Task: estimate the DFT-r2SCAN result for LiAcNp2N4 (space group Cmcm).
Answer: atomic volume 15 A^3/atom

Task: estimate the DFT-r2SCAN result for AgCuAl2O4 (space group P-6m2) (T = 300 K).
Answer: force from third-order IFCs as % of that from second-order IFCs at classical thermal displacements 14, percent 4-phonon contribution to τ⁻¹ of heat-carrying phonons 8 and percentage contribution of tunneling to thermal conductivity 1

Task: estimate the DFT-r2SCAN result for W2Mo (space group Fmmm).
Answer: abs. cross section per particle volume (small sphere in water, 400–700 nm) 9.7 μm²/μm³ and abs. cross section per particle volume (small sphere in water, 700–1350 nm) 5.3 μm²/μm³

Q: What does r²SCAN+rVV10 with HSE06 band edges give for a P4/nmm SnO(001)/P-3m1 BaMg2P2(0001) junction?
A: The valence band offset E_v(SnO) − E_v(BaMg2P2) is -0.0929 eV and the conduction band offset E_c(SnO) − E_c(BaMg2P2) is -1.61 eV.

Task: estimate the DFT-r2SCAN result for Mg3HfRh4 (space group R-3m).
Answer: bulk resistivity times mean free path along the axis where the product is largest 12.9 ×10⁻¹⁶ Ω m²

Task: estimate the DFT-r2SCAN result for Mn4FeGe (space group Cmmm).
Answer: ΔH_f -0.1 eV per atom

Q: What does DFT-r2SCAN give for CaCuMg14O16 (space group Pmmm)?
A: The rms vibrational amplitude of calcium along a single axis at T = 0 K is 0.040 angstrom, the rms vibrational amplitude of copper along a single axis at T = 0 K is 0.038 angstrom, the rms vibrational amplitude of magnesium along a single axis at T = 0 K is 0.048 angstrom and the rms vibrational amplitude of oxygen along a single axis at T = 0 K is 0.052 angstrom.

Q: What does DFT-r2SCAN give for Nb3Mo2Cu2 (space group R3m) (remark: doubtful: the average over energy may be far from the value at the Fermi level itself, and can even change the other way)?
A: The electronic DOS in a window of about ±0.2 eV centered on the Fermi energy is 1.044 states/eV per atom.

Q: What does r²SCAN+U+rVV10 shifted to the HSE06 gap give for Ni2CoBr6 (space group C2/m)?
A: The static index of refraction (electronic only) is 2.07, the electronic dielectric constant is 4.28, the index of refraction n for 589 nm light is 2.14, the optical birefringence (λ → ∞) is 0.071, the birefringence at 589 nm is 0.082 and the reciprocal dispersive power is 19.

Task: estimate the DFT-r2SCAN result for CuAu6Zn (space group P4/mmm).
Answer: ⟨q_Bader⟩(Cu) 0.41 e, ⟨q_Bader⟩(Au) -0.19 e and ⟨q_Bader⟩(Zn) 0.71 e

Q: What does r²SCAN+U give for K4PuF10 (space group C2/m)?
A: The Pu-projected spin moment magnitude from a calculation with spin-orbit coupling is 2.63 Bohr magnetons.

Task: estimate the DFT-r2SCAN result for USbBi (space group P4/nmm) (biaxial ε_∥ = +2.4%, (001) plane).
Answer: electronic DOS in a window of about ±0.4 eV centered on the Fermi energy 1.306 states/eV per atom, maximum atom-resolved spin moment 2.511 Bohr magnetons, strain energy 11.64 meV atom⁻¹ and average in-plane stress (tensile positive) 2.083 GPa

Task: estimate the DFT-r2SCAN result for the Sc6Sn2O (100) surface (space group Fm-3m) (Sc2Sn2 termination above Sc4O).
Answer: work function Φ 3.5 eV

Task: estimate the r²SCAN+U result for BaLaCoTaO6 (space group Cm).
Answer: T_N 12 K, MFA critical temperature T_c 16 K, Weiss constant θ -17 K, bandwidth of spin-wave excitations 2.8 meV and speed of the fastest magnons 2.0 km s⁻¹

Q: What does r²SCAN+U+rVV10 give for CsSrMn2I8 (space group P-3)?
A: The Sr-4d N(E_F) per eV per Sr atom is 0.065, the Mn-3d N(E_F) per eV per Mn atom is 0.25 and the I-5p N(E_F) per eV per I atom is 0.85.

Q: What does PET-OMat-S (machine-learned potential) give for a neutral Pt-on-Au antisite (site 2 of 3) in PtAu2Cu3 (space group C2/m) (36-atom cell, from the pure elements)?
A: The defect formation energy is -0.1 eV.

Task: estimate the r²SCAN+U result for Sr2FeO4 (space group P21/c).
Answer: 3d-projected electron count per Fe site in the occupied bands 5.7, DOS-weighted average of E − E_VBM over occupied Fe 3d states -4.79 eV, 2p-projected electron count per O site in the occupied bands 5.1 and DOS-weighted average of E − E_VBM over occupied O 2p states -2.13 eV

Task: estimate the r²SCAN+U result for MgNi2TeO6 (space group P2_1/c).
Answer: highest spin moment in any atom-centred sphere 1.69 Bohr magnetons and energy change from the most favourable altermagnetic order to the most favourable competing order -3.2 meV per magnetic atom

Q: What does DFT-PBE give for kagome iron monogermanide?
A: The site-resolved spin magnetic moment of Fe is 1.53 Bohr magnetons.
In experiments on it, the ordered moment is 1.7 μB (for Fe, roughly).

Task: estimate the DFT-HSE06 result for Li4MnSnW2O12 (space group P1).
Answer: calculated bandgap 2.8 eV

Task: estimate the DFT-r2SCAN result for the La23TcO25(O2)11F (011) surface (space group Pm) (remark: may be polar).
Answer: surface energy γ 0.7 J/m²

Task: estimate the r²SCAN+rVV10 result for a-BCH (atomic ratio B:C:H = 49:23:28, mass density 1.775 g cm⁻³) (remark: a learned potential made the glass).
Answer: Young's modulus 144.168 GPa, mean coordination 4.828, average bond length 1.704 angstrom, formation energy 0.134 eV per atom and hydrostatic pressure 0.573 GPa

Q: What does r²SCAN+U give for Sr4GaMoO8 (space group Cmmm)?
A: The 2p-projected electron count per O site in the occupied bands is 5.1 and the DOS-weighted average of E − E_VBM over occupied O 2p states is -3.25 eV.

Task: estimate the DFT-r2SCAN result for Ca5ScMg6 (space group Immm).
Answer: L* 81, colour parameter a* 0.00, b* 5 and CIE 1976 a,b chroma 5

Task: estimate the r²SCAN+rVV10 result for Fm-3m Co2FeGa(100) on P4/nmm PbBrF(001) (remark: this method failed a lab check: work of separation).
Answer: work of separation (WoS) 1.01 J/m²

Q: What does DFT-r2SCAN give for Mg3Nb2O8 (space group C2/m)?
A: The ΔH_f is -3.0 eV per atom.

Task: estimate the DFT-r2SCAN result for LaMgNiN3 (space group P4/nmm).
Answer: atomic volume 13 A^3/atom

Q: What does r²SCAN with spin–orbit coupling give for holes in SrZrSi3O9 (space group P-6c2)?
A: The thermopower at 900 K for a doping level of 1e+18 cm⁻³ is 797 μV K⁻¹, the thermopower at 900 K for a doping level of 1e+19 cm⁻³ is 599 μV K⁻¹, the thermopower at 900 K for a doping level of 1e+20 cm⁻³ is 400 μV K⁻¹ and the thermopower at 900 K for a doping level of 1e+21 cm⁻³ is 201 μV K⁻¹.

Q: What does r²SCAN+rVV10 give for C7H6ClNO (space group P21/c)?
A: The ΔH_f is -0.1 eV per atom.

Task: estimate the DFT-r2SCAN result for Sr3Si2 (space group P4/mbm).
Answer: number of interstitial electrons per formula unit 0.28

Task: estimate the DFT-r2SCAN result for RuOsSb4 (space group P2/m).
Answer: V_zz at the Ru nucleus 14.9 ×10²¹ V/m², quadrupole asymmetry parameter for ruthenium 0.77, absolute value of the nuclear quadrupole coupling constant of ruthenium 166 MHz and highest nuclear quadrupole resonance frequency of ruthenium 45.6 MHz

Q: What does DFT-r2SCAN give for HfTiPd4Zn2 (space group P4/mmm)?
A: The wavelength at the reflectance minimum is 400 nm and the dip reflectance is 39 %.